Calculated properties

crystal & symmetry & case & functional & remark & result & experiment \\
\hline
hexagonal tungsten carbide (10$\bar{1}$1) on hexagonal SrAgP(0001) & - & - & r2SCAN+rVV10 & this method failed a lab check: work of separation & ideal work of separation (W$_{sep}$) 2.35 J/m² & - \\
perovskite KCuF$_3$ & I4/mcm & - & r2SCAN+U & - & atomic volume 13.3 Å^3/atom & volume 13.48 Å³/atom (diffraction) \\
AgCu2TaS4 & P-42m & holes & HSE06 with spin–orbit coupling & - & thermopower at 900 K for a doping level of 1e+18 cm⁻³ 724 uV/K; thermopower at 900 K for a doping level of 1e+19 cm⁻³ 526 uV/K; thermopower at 900 K for a doping level of 1e+20 cm⁻³ 330 uV/K; thermopower at 900 K for a doping level of 1e+21 cm⁻³ 148 uV/K & - \\
Mg$_5$ZnO$_6$ & C2/m & Li$_\text{Mg}$ defect, 4g site at (0, 0.33, 0), under growth conditions most favorable to the defect & r2SCAN with HSE06 band edges & further charges may be stable & defect formation energy E^f for a mid-gap Fermi level -0.60 eV & - \\
InAlBP$_3$ & Pmn2$_1$ & - & DFT-HSE06 & - & calculated minimum direct band gap 1.195 eV; harmonic mean of the directional hole effective masses 0.281 mₑ & - \\
CeCs2Se2Cl2 & I4/mmm & - & r2SCAN+rVV10 & - & minimum cerium–chlorine bond distance d$_{min}$ 2.75 angstrom; minimum cerium–selenium bond distance d$_{min}$ 2.77 angstrom; minimum cesium–chlorine bond distance d$_{min}$ 3.45 angstrom & - \\
La$_3$AsS$_6$ & Cmc2$_1$ & positive charge carriers (holes) & HSE06 with spin–orbit coupling & - & thermopower at 300 K for a doping level of 1e+18 cm⁻³ 607 uV/K; thermopower at 300 K for a doping level of 1e+19 cm⁻³ 410 uV/K; thermopower at 300 K for a doping level of 1e+20 cm⁻³ 219 uV/K; thermopower at 300 K for a doping level of 1e+21 cm⁻³ 60 uV/K & - \\
IrPtB & P21/m & - & DFT-r2SCAN & - & density of states at the Fermi level 0.40 per eV per atom & - \\
K2ScInI6 & R3 & - & r2SCAN+rVV10 & - & K 3p orbital occupancy per atom 6.0; occupied K 3p band center relative to the valence band maximum -13.61 eV; Sc 3d orbital occupancy per atom 1.6; In 5s orbital occupancy per atom 1.9; occupied In 5s band center relative to the valence band maximum -2.70 eV; In 5p orbital occupancy per atom 1.0 & - \\
orthorhombic strontium pyrotantalate (010) on monoclinic Ba$_3$As$_{14}$(010) & - & - & r2SCAN+rVV10 & - & ideal work of separation (W$_{sep}$) 0.31 J/m²; closest atomic contact across the interface 2.72 angstrom; interface dipole (ID) -1.66 eV & - \\
Ba$_3$InO & Pm$\bar{3}$m & - & r2SCAN+rVV10 & - & spectral position of the reflectivity minimum 400 nm; dip reflectivity R$_{dip}$ 23 % & - \\
double perovskite Ba$_2$InTaO$_6$ & - & - & DFT-r2SCAN & - & calculated density 7.73 g/cm³; E$_{compound}$ − E$_{competing}$ phases -71 meV atom⁻¹; energy of cohesion 6.13 eV/atom & - \\